{"compound": "IrMo3Ta4", "space_group": "#47", "method": "r2SCAN", "E_hull [meV/atom]": 16, "cohesive energy Ec [eV atom⁻¹]": 7.34, "D(EF) [per eV per atom]": 0.58, "band value of the electronic specific heat coefficient [mJ/(mol K²)]": 10.96, "theoretical density [g/cm3]": 15.17, "DFT+SOC formation energy [eV atom⁻¹]": -0.373}
{"compound": "Ru2Ni3AlSi4", "space_group": "Cmmm", "method": "PBEsol+DMFT", "coefficient of the T-linear term in the electronic heat capacity [mJ/(mol K²)]": 6.90}
{"compound": "As2Fe3PTi3", "space_group": "#174", "method": "PBEsol+DMFT", "coefficient of the T-linear term in the electronic heat capacity [mJ/(mol K²)]": 31.977}
{"compound": "ordered In0.5Al0.5Sb", "space_group": "#160", "method": "r²SCAN+rVV10", "isochoric heat capacity CV at T = 50 K [J/(mol K)]": 18.8, "isochoric heat capacity CV at T = 100 K [J/(mol K)]": 33.0, "isochoric heat capacity CV at T = 200 K [J/(mol K)]": 43.8, "isochoric heat capacity CV at T = 298 K [J/(mol K)]": 47.0, "isochoric heat capacity CV at T = 600 K [J/(mol K)]": 49.2, "isochoric heat capacity CV at T = 1000 K [J/(mol K)]": 49.6}
{"compound": "GeNi6Se2", "space_group": "#107", "method": "r2SCAN", "E_hull [meV/atom]": 53, "cohesive energy Ec [eV atom⁻¹]": 4.33, "D(EF) [per eV per atom]": 0.44, "band value of the electronic specific heat coefficient [mJ/(mol K²)]": 9.45, "theoretical density [g/cm3]": 8.22}
{"compound": "FeNiP", "space_group": "#189", "system": "shear strain of +1.8% between the [11-20] and [0001] directions", "method": "PBEsol+DMFT", "coefficient of the T-linear term in the electronic heat capacity [mJ/(mol K²)]": 32.94}
{"compound": "C2Hf3V2", "space_group": "#139", "system": "double counting: fixed, bands: pbesol, kelvin: 600", "method": "PBEsol+DMFT at 600 K with a fixed double counting", "minimum of the magnetic-ion character at the VBM and at the CBM (DMFT, 0 if gapless or if the gap is set by a wide band) [%]": 0.00, "electronic heat capacity coefficient by DMFT [mJ/(mol K²)]": 31.5}
{"compound": "melt-quenched amorphous Te0.63Si0.32Se0.05", "method": "r²SCAN+rVV10", "remark": "a learned potential made the glass", "vibrational entropy at 300 K [k_B per atom]": 4.94, "ZPE [meV/atom]": 31.1}
{"compound": "CoSbY4", "space_group": "#11", "method": "r2SCAN", "E_hull [meV/atom]": 78, "cohesive energy Ec [eV atom⁻¹]": 4.42, "D(EF) [per eV per atom]": 0.43, "band value of the electronic specific heat coefficient [mJ/(mol K²)]": 6.06, "theoretical density [g/cm3]": 5.53, "DFT+SOC formation energy [eV atom⁻¹]": -0.462}
{"compound": "La2Co3RuSi4", "space_group": "P-4m2", "method": "r2SCAN", "E_hull [meV/atom]": 6, "cohesive energy Ec [eV atom⁻¹]": 5.42, "D(EF) [per eV per atom]": 0.59, "band value of the electronic specific heat coefficient [mJ/(mol K²)]": 13.8, "theoretical density [g/cm3]": 6.67}
{"compound": "TaNbP2", "space_group": "Pm", "method": "PBEsol+DMFT", "coefficient of the T-linear term in the electronic heat capacity [mJ/(mol K²)]": 4.732}
{"compound": "CoF6Ti", "space_group": "#148", "method": "r²SCAN+U", "isochoric heat capacity CV at T = 50 K [J/(mol K)]": 30.4, "isochoric heat capacity CV at T = 100 K [J/(mol K)]": 80.0, "isochoric heat capacity CV at T = 200 K [J/(mol K)]": 137.6, "isochoric heat capacity CV at T = 298 K [J/(mol K)]": 164.0, "isochoric heat capacity CV at T = 600 K [J/(mol K)]": 188.8, "isochoric heat capacity CV at T = 1000 K [J/(mol K)]": 195.2}
{"compound": "B2CoW2", "space_group": "#71", "method": "r²SCAN, quasi-harmonic to first order, at constant pressure, with the electrons' part, if any", "CP (r²SCAN, T = 300 K) [J/(mol K)]": 100.0}
{"compound": "CuTe8V4", "space_group": "#216", "method": "PBEsol+DMFT", "coefficient of the T-linear term in the electronic heat capacity [mJ/(mol K²)]": 128.76}
{"compound": "C4CrMo4Ta", "space_group": "#10", "method": "PBEsol+DMFT", "coefficient of the T-linear term in the electronic heat capacity [mJ/(mol K²)]": 22.50}
{"compound": "As3La2Ni4Pd", "space_group": "#115", "method": "r2SCAN", "E_hull [meV/atom]": 64, "cohesive energy Ec [eV atom⁻¹]": 4.74, "D(EF) [per eV per atom]": 0.65, "band value of the electronic specific heat coefficient [mJ/(mol K²)]": 15.3, "theoretical density [g/cm3]": 8.25}
{"compound": "CaIrSi3", "space_group": "#107", "method": "PBEsol + SOC", "superconducting energy gap [meV]": 0.35, "relative spread of SC gap values [%]": 36, "London length λL [nm]": 57, "coherence length [nm]": 220, "renormalized Sommerfeld coefficient γ0(1 + λep) [mJ/(K² mol of formula units)]": 7.1, "N_↑(EF) + N_↓(EF) [per eV per atom]": 0.39, "observed": "Sommerfeld coefficient = 6.6 mJ/(mol K²) (from 0.35 to 5 K, by heat capacity, on single crystals)"}
{"compound": "Bi2MoTi8", "space_group": "#12", "method": "r2SCAN", "E_hull [meV/atom]": 81, "cohesive energy Ec [eV atom⁻¹]": 4.41, "D(EF) [per eV per atom]": 0.60, "band value of the electronic specific heat coefficient [mJ/(mol K²)]": 15.5, "theoretical density [g/cm3]": 7.26, "DFT+SOC formation energy [eV atom⁻¹]": -0.056}
{"compound": "AlMnO5Y", "space_group": "#55", "method": "r²SCAN+U", "isochoric heat capacity CV at T = 50 K [J/(mol K)]": 9.6, "isochoric heat capacity CV at T = 100 K [J/(mol K)]": 39.2, "isochoric heat capacity CV at T = 200 K [J/(mol K)]": 101.6, "isochoric heat capacity CV at T = 298 K [J/(mol K)]": 140.0, "isochoric heat capacity CV at T = 600 K [J/(mol K)]": 180.8, "isochoric heat capacity CV at T = 1000 K [J/(mol K)]": 192.0}
{"compound": "Ca2CuNi3P4", "space_group": "#115", "method": "r2SCAN", "E_hull [meV/atom]": 33, "cohesive energy Ec [eV atom⁻¹]": 4.39, "D(EF) [per eV per atom]": 0.34, "band value of the electronic specific heat coefficient [mJ/(mol K²)]": 7.9, "theoretical density [g/cm3]": 5.04}
{"compound": "Y3NiAl3Ge2", "space_group": "P-62m", "method": "r2SCAN", "isochoric heat capacity CV at T = 50 K [J/(mol K)]": 47.7, "isochoric heat capacity CV at T = 100 K [J/(mol K)]": 131.4, "isochoric heat capacity CV at T = 200 K [J/(mol K)]": 192.6, "isochoric heat capacity CV at T = 298 K [J/(mol K)]": 209.7, "isochoric heat capacity CV at T = 600 K [J/(mol K)]": 220.5, "isochoric heat capacity CV at T = 1000 K [J/(mol K)]": 223.2}
{"compound": "chalcopyrite CuInSe2", "method": "r2SCAN", "E_hull [meV/atom]": 0.0, "cohesive energy Ec [eV atom⁻¹]": 3.40, "D(EF) [per eV per atom]": 0.002, "band value of the electronic specific heat coefficient [mJ/(mol K²)]": 0.020, "theoretical density [g/cm3]": 5.68, "observed": "cohesive energy = 3.239 eV per atom (heat of atomization), density = 5.75 g/cm³"}
{"compound": "Ba2PdPtSn4", "space_group": "#38", "method": "r2SCAN", "E_hull [meV/atom]": 2, "cohesive energy Ec [eV atom⁻¹]": 4.14, "D(EF) [per eV per atom]": 0.35, "band value of the electronic specific heat coefficient [mJ/(mol K²)]": 6.64, "theoretical density [g/cm3]": 7.88, "DFT+SOC formation energy [eV atom⁻¹]": -0.773}
{"compound": "In2STe2", "space_group": "#44", "method": "PBEsol", "lowest zone-center optical phonon frequency (negative if imaginary) [cm^-1]": 46.07, "average linear thermal expansion coefficient at 300 K [ppm/°C]": 10.91, "thermodynamic Grüneisen parameter γth at 300 K": 0.517, "constant-pressure heat capacity at 300 K [J/(mol K)]": 120.20, "entropy S at T = 298.15 K [J/(mol K)]": 220.00}